Calculated properties

* Cs2H2FCl3 (space group Fmm2), uniaxial strain ε = -1.2% along [100]: r2SCAN energy relative to the unstrained cell 0.170 meV/atom, uniaxial stress, positive in tension -0.161 GPa
* Sr3P2 (space group C2/m): BLYP hole mass (harmonic mean over directions) 0.860 m_e
* bilayer MnAs2Te4: r2SCAN+rVV10 (remark: this method failed a lab check: work of separation) work of separation 0.334 J/m²
* YFeIn5 (space group P4/mmm): AM05 (remark: doubtful: it includes the strain energy of another functional's geometry) formation energy -0.24 eV per atom
* Hf2TiWC4 (space group C2/m): r2SCAN density of states within about 0.2 eV of the Fermi level 0.292 states/eV per atom
* Y8CP3S4 (space group R-3m): r2SCAN unscreened plasma energy of free electrons 4.34 eV, least unscreened plasma energy over polarisations 4.11 eV, lowest plasmon 1.58 eV, width of clear window above plasmon 0.00 eV, sunlight absorbed by an opaque piece 58 %, daylight through a 10 nm film 65 %
* Ba4Mg(CN2)4F2 (space group P21/c): r2SCAN volume 15.1 Å³ per atom
* Fm-3m Au(111) on Fm-3m Ag(111): r2SCAN+rVV10 work of separation 2.47 J/m², shortest distance across 2.89 Å, contact potential 0.815 eV
* MgCu2SiS4 (space group Pmn21): PBEsol volume 18.3 Å³ per atom [experiment: volume = 18.83 Å³/atom (293 K, diffraction)]
* YMo2F11 (space group Ibam): HSE06 calculated band gap 2.86 eV
* Nb6IrAu (space group Pm-3): r2SCAN colour CIELAB (L*) 85, colour CIELAB (a*) 1, colour CIELAB (b*) -1, colour CIELAB (C*) 1
* Li2ThGeSe4 (space group P2/m): PET-MAD-S 1.6 (machine-learned potential) lowest optical phonon at the zone centre (negative if imaginary) -58.25 cm⁻¹
* Ba3CaSb2O9 (space group C2/c), holes: r2SCAN + SOC (remark: The holes are so heavy that they may hop rather than move in bands, which the calculation assumes) Seebeck coefficient at 900 K (doping 1e+18 per cm³) 865 μV/K, Seebeck coefficient at 900 K (doping 1e+19 per cm³) 667 μV/K, Seebeck coefficient at 900 K (doping 1e+20 per cm³) 469 μV/K, Seebeck coefficient at 900 K (doping 1e+21 per cm³) 273 μV/K
* AgScCl4 (space group C2/m): r2SCAN+rVV10 shifted to the HSE06 gap onset of direct absorption at 1 per μm 3.68 eV, calculated onset above band gap 0.54 eV, onset of direct absorption at 10 per μm 3.83 eV, direct absorption at 589 nm 0.00 per μm, efficiency of an ideal solar cell 0.5 μm thick by direct absorption 0.6 %
* AgHgSbSe2 (space group P21/m): r2SCAN+rVV10 electron density of states mass 2.3 m_e, effective density of conduction states at 300 K 8.8e+19 per cm³, distance to the next conduction band 0.10 eV, hole mass 0.34 m_e, hole density of states mass 0.44 m_e, effective density of valence states at 300 K 7.3e+18 per cm³
* Cd4Te3Se (space group Pmm2): r2SCAN+rVV10 and r2SCAN strongest Raman line 96 cm-1, strongest Raman line percent of area 20, strongest Raman line efficiency 140 ×10⁻⁹ per cm per sr, total Raman efficiency 690 ×10⁻⁹ per cm per sr, mean electronic permittivity 7.32
* La2Co (space group R-3m): r2SCAN plasma frequency 4.32 eV, rms Fermi velocity 4.34 ×10⁵ m/s, resistivity times mean free path 12.3 ×10⁻¹⁶ Ω m², lowest plasma frequency 3.58 eV, highest plasma frequency 4.65 eV, resistivity times mean free path along best axis 10.7 ×10⁻¹⁶ Ω m²
* LaRh3Pt2 (space group P6/mmm): r2SCAN colour CIELAB (L*) 83, colour CIELAB (a*) 2, colour CIELAB (b*) 3, colour CIELAB (C*) 4
* LaIrGe (space group I41md): r2SCAN electrons per atom (filled shells, Ge 4s) 1.4, band centre from the Fermi level (filled shells, Ge 4s) -9.06 eV, electrons per atom (filled shells, Ge 4p) 2.8, band centre from the Fermi level (filled shells, Ge 4p) -3.10 eV
* HfZrTiS3Se3 (space group Cm): PBE0 calculated smallest direct gap 1.659 eV, median energy of the optical transitions 4.617 eV
* Sc3RuAu2 (space group P4/mmm): r2SCAN interband ε2 (0.5 eV) 38, interband ε2 (0.75 eV) 24, interband ε2 (1 eV) 17, interband ε2 (1.25 eV) 19, interband ε2 (1.5 eV) 15, interband ε2 (2 eV) 12
* CsKLiBi (space group R3m): r2SCAN+rVV10 energy above hull 98 meV/atom, cohesive energy 1.95 eV/atom, density 3.86 g/cm³, formation energy with spin-orbit coupling -0.481 eV/atom
* Pd2HfIn (space group P4/mmm): r2SCAN nearest neighbours (Pd–Hf) 2.79 Å, nearest neighbours (Pd–In) 2.95 Å
* RaLa2ZnO5 (space group I4/mcm): r2SCAN shifted to the HSE06 gap onset of direct absorption at 1 per μm 5.34 eV, calculated onset above band gap 0.69 eV, onset of direct absorption at 10 per μm 5.82 eV, direct absorption at 589 nm 0.00 per μm, efficiency of an ideal solar cell 0.5 μm thick by direct absorption 0.0 %